| crystal | space group | case | method | remark | result |
|---|---|---|---|---|---|
| Al<sub>3</sub>O<sub>8</sub>Pb<sub>2</sub>Sm | Pn-3m | Si<sub>Al</sub> | r2SCAN with HSE06 band edges | further charges may be stable; The perfect crystal gains by a distortion that a defect or a carrier set off in another calculation, so it is probably unstable at 0 K, and these numbers are for the undistorted form | unpaired electrons (charge +1) 0.00; unpaired electrons (charge 0) 1 |
| barium calcium tungsten oxide | I4/m | - | a hybrid's calculation of manganese's light (HSE06 ΔSCF on r2SCAN+U's structure, scaled to measurement) | - | energy of Mn²⁺'s emission 2.051 eV |